{"compound": "trigonal K3ClBr2", "space_group": "P-3m1", "system": "at a pressure of 2 GPa", "method": "optB88-vdW", "volume per atom [Å³ per atom]": 31.1}
{"compound": "amorphous CoB (atomic ratio Co:B = 87:13)", "method": "r2SCAN", "remark": "a learned potential made the glass", "harmonic phonon specific heat at 100 K [J/(g K)]": 0.230, "harmonic phonon specific heat at 150 K [J/(g K)]": 0.318, "harmonic phonon specific heat at 200 K [J/(g K)]": 0.367, "harmonic phonon specific heat at 250 K [J/(g K)]": 0.397, "harmonic phonon specific heat at 300 K [J/(g K)]": 0.417, "harmonic phonon specific heat at 400 K [J/(g K)]": 0.439}
{"compound": "CaFe2O4", "space_group": "I41/amd", "method": "r²SCAN+U", "volume per atom [Å³ per atom]": 12.2}
{"compound": "monoclinic Cr2CN", "space_group": "C2/m", "method": "r2SCAN", "bulk modulus K [GPa]": 264}
{"compound": "monoclinic Na3HBrCl", "space_group": "P2_1/m", "method": "HSE06", "computed bandgap [eV]": 3.89}
{"compound": "Mg2Ga2Se5", "space_group": "P-3m1", "method": "HSE06+SOC", "S (undoped, 900 K) [uV/K]": -578}
{"compound": "strontium hydride (011) [Pnma] on top of LaAsTe(001) [Pnma], coincidence cell 3", "method": "r²SCAN+rVV10 with HSE06 band edges", "valence band discontinuity ΔEv (positive if higher in the film) [eV]": -1.77, "conduction band discontinuity ΔEc (positive if higher in the film) [eV]": 1.98}
{"compound": "tetragonal Cr5B3", "space_group": "I4/mcm", "method": "r2SCAN", "shear elastic modulus [GPa]": 216, "modulus of elasticity in tension [GPa]": 527}
{"compound": "SiCl2F3I", "space_group": "Cmce", "system": "at 0.5 GPa", "method": "rVV10", "effective mass of electrons [m0]": 1.27}
{"compound": "elemental gallium-III", "method": "PBEsol", "volume per atom [Å³ per atom]": 17.8, "experimental value": "Ga (Cmcm): volume = 18.68 Å³/atom (257 K, diffraction)"}
{"compound": "hexagonal Hf3Ir2AuAl3", "space_group": "P-62m", "method": "r2SCAN", "Vzz at the Al nucleus [×10²¹ V/m²]": 2.17, "Al quadrupolar asymmetry parameter ηQ": 0.75}
{"compound": "orthorhombic Sc2NiP", "space_group": "Amm2", "method": "r²SCAN-L", "heat of formation [eV atom⁻¹]": -1.05}
{"compound": "9R-barium ruthenium trioxide", "space_group": "R-3m", "system": "(0001) surface, top layer 3 O, then Ba and, on the other side, top layer Ru, then BaO3", "method": "r2SCAN", "γ_avg [J m⁻²]": 1.13, "average tensile surface stress (τ11 + τ22)/2 [N/m]": -1.6}
{"compound": "MgV2O5", "space_group": "Cmcm", "method": "PBEsol+U", "high-frequency dielectric constant ε∞": 3.86, "lattice contribution to the static dielectric constant": 4.03, "optical refractive index": 1.97, "optical anisotropy Δn": 0.109, "optical reflectivity at photon energies below Eg": 0.106, "electronic polarizability [Å³ per formula unit]": 11.8}
{"compound": "monoclinic gallium monotelluride", "system": "point defect Vac_Ga, 4i site at (0.26, 0, 0.7)", "method": "r²SCAN+rVV10 with HSE06 band edges", "PL FWHM (300 K, hole capture, initial charge -2) [eV]": 0.25}
{"compound": "orthorhombic Mo3RhB3", "space_group": "Cmcm", "method": "r2SCAN", "remark": "metallic, and in good metals electrons carry most of the heat", "ratio of bulk modulus to shear modulus": 1.75, "longitudinal wave velocity [km s⁻¹]": 7.74, "shear-wave speed cs [km s⁻¹]": 4.40, "Debye-averaged speed of sound [km s⁻¹]": 4.90, "Debye temperature θD [K]": 657, "κL,min [W m⁻¹ K⁻¹]": 1.9}
{"compound": "Fm-3m BaF2(110) on Imma SiB3(100), fit 2", "method": "r²SCAN+rVV10", "work of interfacial separation [J m⁻²]": 1.26, "closest atomic contact across the interface [angstrom]": 1.45, "interface dipole [eV]": -3.49}
{"compound": "orthorhombic NbIrGe", "space_group": "Pnma", "system": "compare: structure", "method": "LDA", "volume V calculated within the local density approximation (LDA) [Å³ per atom]": 15.08, "LDA formation energy [eV atom⁻¹]": -0.576, "experimental value": "volume = 15.52 Å³/atom (diffraction)"}
{"compound": "tetragonal Ti3CoPt2", "space_group": "P4/mmm", "method": "r²SCAN+SOC", "Co orbital magnetic moment (spin quantization axis along c) [μ_B]": 0.042, "Pt orbital magnetic moment (spin quantization axis along c) [μ_B]": 0.000, "μ_orb of Co (spins ∥ a) [μ_B]": 0.039, "μ_orb of Pt (spins ∥ a) [μ_B]": -0.008}
{"compound": "C12H24CuN10O8", "space_group": "P-1", "method": "r²SCAN+rVV10", "C44 [GPa]": 25.2, "C55 [GPa]": 2.9, "C66 [GPa]": 1.2, "C14 [GPa]": 2.3, "C15 [GPa]": -0.1, "C16 [GPa]": -0.2}
{"compound": "hexagonal Co5Al", "space_group": "P-62m", "system": "ε_biax = -1% in the (0001) plane", "method": "PBEsol", "a-axis lattice constant [angstrom]": 4.251, "unit-cell parameter c [angstrom]": 4.046, "crystal density [g cm⁻³]": 8.436, "average nearest-neighbor distance [angstrom]": 2.444, "minimum first-shell distance around Al [angstrom]": 2.454, "longest Al–neighbour distance in the first coordination sphere [angstrom]": 2.484}
{"compound": "tetragonal Pd14ZnAl", "space_group": "P4/mmm", "method": "r2SCAN", "unscreened Drude plasma frequency ħω_p [eV]": 4.96, "minimum unscreened ħω_p over polarizations [eV]": 4.43, "−Re(ε)/Im(ε) at a wavelength of 633 nm": 0.70, "fraction of incident sunlight absorbed by an opaque specimen [%]": 29, "visible light transmittance of a 10 nm film [%]": 24, "hyperbolic spectral bandwidth Δ(ħω) [eV]": 0.00}
{"compound": "cubic PrPt4In", "space_group": "F-43m", "method": "r2SCAN", "remark": "metallic, and in good metals electrons carry most of the heat", "ratio of bulk modulus to shear modulus": 3.28, "longitudinal wave velocity [km s⁻¹]": 3.93, "shear-wave speed cs [km s⁻¹]": 1.83, "Debye-averaged speed of sound [km s⁻¹]": 2.06, "Debye temperature θD [K]": 231, "κL,min [W m⁻¹ K⁻¹]": 0.60}
{"compound": "TaMoB3", "space_group": "Cmcm", "method": "r2SCAN", "shear elastic modulus [GPa]": 219, "modulus of elasticity in tension [GPa]": 534, "Poisson ratio": 0.22, "crystal density [g cm⁻³]": 10.7, "bulk modulus (K) [GPa]": 317, "universal anisotropic index": 0.13}
{"compound": "cubic MgYPt4", "space_group": "F-43m", "method": "HSEsol", "computed bandgap [eV]": 0.00}
{"compound": "tetragonal MgNbVO6", "space_group": "P4_2nm", "method": "r²SCAN+SOC", "SOC-induced valence-band spin splitting [meV]": 0.00, "conduction-electron spin splitting [meV]": 0.00}
{"compound": "Y3RuGa3Si2", "space_group": "P-62m", "method": "r2SCAN", "reflectance at 450 nm [%]": 54, "reflectance at 550 nm [%]": 45, "reflectance at 633 nm [%]": 47, "reflectance at 650 nm [%]": 47}
{"compound": "tetragonal CuNiTeO6", "space_group": "P4_2nm", "method": "r²SCAN+U", "computed bandgap [eV]": 0.00}
{"compound": "orthorhombic Sc4PtZn3", "space_group": "Pmmm", "method": "r2SCAN", "D(EF) with spin-orbit interaction [per eV per atom]": 0.57, "cohesive energy Ec including the spin-orbit interaction [eV atom⁻¹]": 3.85}
{"compound": "orthorhombic Ca3B2N4", "space_group": "Pnnm", "system": "point defect Vac_N, Wyckoff position 8h (0.23, 0.41, 0.16), at the chemical potential limit most favourable to the defect", "method": "r²SCAN with HSE06 band edges", "remark": "further charges may be stable", "charge-state +1 formation energy (EF at the VB maximum) [eV]": -1.67}
{"compound": "tetragonal Ce2HfN2S2", "space_group": "I4/mmm", "method": "PBEsol", "heat of formation [eV atom⁻¹]": -1.85}
{"compound": "tetragonal SrMg3SiN4", "space_group": "I4_1/a", "method": "r²SCAN shifted to the HSE06 gap", "photon energy at which the direct absorption coefficient reaches 1 μm⁻¹ [eV]": 4.30, "computed optical absorption onset relative to Eg [eV]": 0.54, "photon energy at which the direct absorption coefficient reaches 10 μm⁻¹ [eV]": 4.55, "direct optical absorption coefficient α at λ = 589 nm [per μm]": 0.00, "ideal solar cell efficiency for a 0.5 μm thick absorber with direct absorption only [%]": 0.0}